First-principles data

DFT-HSE06 predicts that DyCdGa (P-62m) has a 300 K intrinsic carrier concentration of 3.5e+20 per cm³, a 600 K intrinsic carrier concentration of 3.8e+20 per cm³ and a 900 K intrinsic carrier concentration of 4.5e+20 per cm³. DFT-r2SCAN gives HoOCl (P4/nmm) a mean Ho Bader volume of 13.6 Å3, a mean O Bader volume of 11.6 Å3 and a mean Cl Bader volume of 24.3 Å3. DFT-HSE06 predicts that Li at an interstitial site in melt-quenched amorphous HfSiO4 (remark: this method failed its lab check; a learned potential made the glass; the carrier often lies away from the defect) has a SD of the (+1/0) level above E_V over sites of 0.20 eV. r2SCAN+U predicts that InCr2F6 (C2) (at 300 K) has a frequency at which the normalised accumulated lattice thermal conductivity reaches 50% of 41 1/cm and a frequency at which the normalised accumulated lattice thermal conductivity reaches 90% of 240 1/cm. DFT-HSE06 predicts that Sn2PbSiO8 (Cmm2) (on the lattice of Sn2GeSiO8) has a calculated minimum direct band gap of 3.375 eV. DFT-r2SCAN gives La4Zn3Sn (R-3m) a principal EFG component V_zz at the Sn site of 2.77 ×10²¹ V/m² and an asymmetry parameter of the electric field gradient at Sn of 0.00. TM gives CaO2 (C2/c) (remark: doubtful) an electron effective mass m* of 0.95 mₑ. DFT-r2SCAN gives La2Pd3AlSi4 (P-4m2) a mean atomic volume of 18 Å^3/atom. r2SCAN+rVV10 gives K2CaMgBr6 (P21/c) a mean K Bader volume of 21.6 Å3, a mean Ca Bader volume of 13.6 Å3, a mean Mg Bader volume of 6.0 Å3 and a mean Br Bader volume of 40.0 Å3. r2SCAN+rVV10 predicts that C19H24Cl2N2O9 (P1) has a 2p orbital population per C atom (occupied states) of 2.9, a band center ε_2p − E_VBM of occupied C states of -4.40 eV, a 1s orbital population per H atom (occupied states) of 0.7, a band center ε_1s − E_VBM of occupied H states of -5.19 eV, a 2p orbital population per O atom (occupied states) of 4.7 and a band center ε_2p − E_VBM of occupied O states of -3.17 eV. DFT-r2SCAN predicts that PbLaO (P4/nmm) has a N(E_F) with SOC of 0.26 per eV per atom. DFT-r2SCAN predicts that LaRhGa11 (C2/m) has an electronic DOS at the Fermi energy of 0.35 per eV per atom. DFT-PBEsol predicts that the (001) surface of TiNi2Cu (Pmmn) (13.1 Å film) has a calculated band-gap energy of 0.0 eV. DFT-r2SCAN gives KTl3Zn2F8 (P-3m1) a mean K Bader volume of 17.8 Å3, a mean Tl Bader volume of 30.9 Å3, a mean Zn Bader volume of 11.1 Å3 and a mean F Bader volume of 16.3 Å3. PBEsol+D3 gives Rb2BaSiSe4 (I-42m) a lowest q = 0 optical phonon frequency ν_opt (minus sign if imaginary) of -38.68 1/cm. DFT-r2SCAN predicts that SrCa3Au (Pm-3m) has a volume-normalised absorption cross-section of a small spherical particle in water over 400–700 nm of 55 μm²/μm³ and a volume-normalised absorption cross-section of a small spherical particle in water over 700–1350 nm of 6.9 μm²/μm³. DFT-r2SCAN predicts that Sr(PF6)F (P-1) has a maximum phonon frequency of 933 1/cm, a highest zone-center longitudinal optical phonon frequency of 933 1/cm, a DOS-weighted average phonon frequency ω_av of 371 1/cm, a θ_D (from mean phonon frequency) of 711 K, a largest phonon DOS gap of 149 1/cm and a zero-point energy of 69.0 meV per atom. r2SCAN shifted to the HSE06 gap gives NaSbTeO6 (P-31c) a n(0) of 1.78, an electronic contribution to the dielectric constant of 3.16, a real part of the complex refractive index at 589 nm of 1.81, a double refraction at long wavelengths of 0.082, a birefringence (λ = 589 nm) of 0.086 and a V_d of 42. a hybrid's calculation of manganese's light (HSE06 ΔSCF on r2SCAN+U's structure, scaled to measurement) gives CaZr(PO4)2 (I-4m2) an E_em(Mn²⁺) of 2.45 eV. DFT-r2SCAN predicts that AcScNpO6 (P-31c) has an enthalpy of formation of -3.5 eV per atom. TPSS predicts that a neutral Sb monovacancy (site 5 of 6) in InGaAl4Sb6 (P1) (24-atom cell) (remark: doubtful) has a M_tot per cell of 0.333 μ_B and a largest atomic spin magnetic moment of 0.025 μ_B. DFT-r2SCAN gives Ti2NbN3 (Immm) an electronic DOS at the Fermi energy of 0.42 per eV per atom. DFT-HSE06 predicts that BaFeN2 (Cmce) has a calculated band-gap energy of 1.4 eV. SevenNet-0 (machine-learned potential) gives Sc2RuNi (P4/mmm) a lowest q = 0 optical phonon frequency ν_opt (minus sign if imaginary) of 65.14 1/cm. r2SCAN+rVV10 gives melt-quenched amorphous silicon tantalum hafnium oxide (Si0.51Ta0.31Hf0.18O2.155) (remark: a learned potential made the glass) an electronic dielectric constant of 2.95 and an ε(0) of 7.95. DFT-r2SCAN gives RaCdF4 (Cmc2_1) an effective mass of electrons along the crystallographic c axis of 0.50 mₑ, an electron effective mass along a of 0.50 mₑ and an electron effective mass m_e* along the b direction of 0.55 mₑ. r2SCAN+U+rVV10 shifted to the HSE06 gap predicts that MnGaBrCl4 (C2/m) has a n(0) of 1.75, an electronic contribution to the dielectric constant of 3.07, a real part of the complex refractive index at 589 nm of 1.78, a double refraction at long wavelengths of 0.086, a birefringence (λ = 589 nm) of 0.098 and a V_d of 33. r2SCAN with spin–orbit coupling predicts that p-type carriers in AgPSe (Pnma) (remark: The undoped crystal's own electrons and holes change the coefficient by 10 μV/K or more up to 10²⁰ per cm³ at 300 K, up to 10²⁰ at 600 K and up to 10²¹ at 900 K, and the second set's often at heavier doping and lower temperature too. Those values, of which some even have their sign reversed, hang on the overlap, and on giving electrons and holes the same relaxation time. r2SCAN can close a real gap) has a S (300 K, doping 1e+18 cm⁻³) of -33 uV/K, a S (300 K, doping 1e+19 cm⁻³) of -32 uV/K, a S (300 K, doping 1e+20 cm⁻³) of -22 uV/K and a S (300 K, doping 1e+21 cm⁻³) of 31 uV/K. DFT-r2SCAN gives the 99Ru Mössbauer spectrum of RuIrPdPt (P4mm) a chemical isomer shift of Ru relative to ruthenium metal of -0.15 mm/s, a signed quadrupole coupling constant (QCC) of Ru of -0.11 mm/s, a principal EFG component V_zz at the Ru site of -1.45 ×10²¹ V/m² and an asymmetry parameter of the electric field gradient at Ru of 0.00. r2SCAN with spin–orbit coupling predicts that C17H10Br2F2N6 (P2_1/m) has a spin splitting of the valence band of 0.00 meV, an α (VB spin splitting) of 0.00 eV Å, a CB spin splitting of 0.00 meV and a coefficient α of the linear-in-k spin splitting in the conduction band of 0.00 eV Å. DFT-HSE06 predicts that triclinic CuWO4 (P-1) has an elastic stiffness c33 of 184 GPa, an elastic stiffness c44 of 78.5 GPa and an elastic stiffness c66 of 72.2 GPa. DFT-r2SCAN gives HfIrPdIn (F-43m) a compression modulus of 187 GPa.